{"compound": "KAu", "space_group": "Fm-3m", "method": "HSE06", "volume [Å³/atom]": 40.2}
{"compound": "Sr₂ZnO₂Br₂", "space_group": "C2/m", "system": "ε_biax = -0.5% in the (100) plane", "method": "PBEsol", "volume [Å³/atom]": 21.2}
{"compound": "CoPd", "space_group": "Pmma", "system": "ε_biax = +1.5% in the (001) plane", "method": "MEAM (force field)", "volume [Å³/atom]": 13.2}
{"compound": "PdZrF₈", "space_group": "Pca2₁", "method": "r2SCAN+rVV10", "volume [Å³/atom]": 12.9}
{"compound": "Ag₂SbS₃", "space_group": "Immm", "method": "r2SCAN", "volume [Å³/atom]": 19.9}
{"compound": "Zr₃TiN₄O₂", "space_group": "Cm", "method": "r2SCANh", "volume [Å³/atom]": 13.1}
{"compound": "KLa2NbO6", "space_group": "C2/m", "system": "+1% biaxial strain in the (001) plane", "method": "HSE06", "volume [Å³/atom]": 15.9}
{"compound": "Nb₃WSn₂", "space_group": "Amm2", "method": "SCAN+rVV10", "volume [Å³/atom]": 18.3}
{"compound": "HfTa₂B₆", "space_group": "P6/mmm", "method": "r2SCAN", "volume [Å³/atom]": 9.3}
{"compound": "Mg₄CuAg₃Sb₄", "space_group": "P-43m", "method": "PBEsol", "volume [Å³/atom]": 21.8}
{"compound": "Zr6Ti4CuAg", "space_group": "I4/mmm", "method": "PBEsol", "volume [Å³/atom]": 19.0}
{"compound": "In4Se3", "space_group": "Pnnm", "method": "r2SCAN", "volume [Å³/atom]": 28.6}
{"compound": "Rb₂CsKAg₄S₄", "space_group": "C2/m", "system": "ε_biax = +2% in the (100) plane", "method": "CHGNet 0.3.0 (machine-learned potential)", "volume [Å³/atom]": 29.3}
{"compound": "HfTiRu", "space_group": "Imma", "method": "r2SCAN", "volume [Å³/atom]": 17.1}
{"compound": "HfTiN", "space_group": "P4/nmm", "method": "r2SCAN+rVV10", "volume [Å³/atom]": 13.5}
{"compound": "C₄H₁₀Cl₂FeN₂", "space_group": "C2/c", "method": "r2SCAN+rVV10", "volume [Å³/atom]": 10.0, "experiment": "volume = 10.31 Å³/atom (173 K, diffraction)"}
{"compound": "Na₃I₂Br", "space_group": "Immm", "method": "r2SCAN+rVV10", "volume [Å³/atom]": 30.4}
{"compound": "Sr2MoRhO6", "space_group": "R-3", "method": "r2SCAN", "volume [Å³/atom]": 12.5}
{"compound": "FrOsCl6", "space_group": "C2/c", "method": "r2SCAN+rVV10", "volume [Å³/atom]": 28.2}
{"compound": "AgPdV₂S₄", "space_group": "P-3m1", "method": "r2SCAN", "volume [Å³/atom]": 16.6}
{"compound": "CrCo₂In", "space_group": "Fm-3m", "method": "BEEF-vdW", "volume [Å³/atom]": 13.5}
{"compound": "In₃GaP₃As", "space_group": "Pm", "method": "HSE06", "volume [Å³/atom]": 24.9}
{"compound": "Ir₃ZnB₂", "space_group": "Pmma", "method": "r2SCAN", "volume [Å³/atom]": 11.8}
{"compound": "Mg₂Cd₈S₆TeSe₃", "space_group": "Pm", "system": "under an applied pressure of 2 GPa", "method": "PBEsol", "volume [Å³/atom]": 25.3}